Simulation summary

We ran r2SCAN+rVV10 on PaBr5 in P21/c and found that its mean atomic volume is 35.1 Å³ per atom.

Measurements on unstrained TaMoN (P4/nmm) find a volume of 12.34 Å³/atom (diffraction). When TaMoN in P4/nmm (-2% uniaxial strain along [001]) is calculated with DFT (PBEsol), the mean atomic volume is 12.0 Å³ per atom.

We ran SevenNet-l3i5 (machine-learned potential) on MgCdSc$_{4}$O$_{2}$ in R$\bar{3}$m ((1+1) SL) and found that its mean atomic volume is 17.1 Å³ per atom.

When GeSc$_{2}$HfO$_{6}$ in P$\bar{6}$m2 is calculated with DFT (PBEsol), the mean atomic volume is 12.4 Å³ per atom.

When AuGeSb in F-43m (+2% uniaxial strain along [110]) is calculated with MACE-MPA-0 (machine-learned potential), the mean atomic volume is 24.0 Å³ per atom.

When K3TcO2(CN)4 (P-1) is measured, the volume is 18.93 Å³/atom (90 K, diffraction). When K$_{3}$TcO$_{2}$(CN)$_{4}$ in P$\bar{1}$ is calculated with DFT (r2SCAN), the mean atomic volume is 19.1 Å³ per atom.

When GaPBr in R-3m is calculated with r2SCAN+rVV10, the mean atomic volume is 24.8 Å³ per atom.

When PbAlIrO6 in P-31c is calculated with DFT (r2SCAN), the mean atomic volume is 11.3 Å³ per atom.

When AgPtRhO4 in Imma is calculated with DFT (r2SCAN), the mean atomic volume is 12.5 Å³ per atom.

When B19 NbPt is calculated with PET-OMat-S (machine-learned potential), the mean atomic volume is 16.6 Å³ per atom.

When RbK4Np3O12 in Im-3m is calculated with DFT (r2SCAN), the mean atomic volume is 16.9 Å³ per atom.

In experiments on unstrained BaZnTe2O7 (Ama2), the volume is 14.12 Å³/atom (296 K, diffraction). We ran hybrid DFT (HSE06) on BaZnTe2O7 in Ama2 (-3% biaxial strain in the (001) plane) and found that its mean atomic volume is 13.6 Å³ per atom.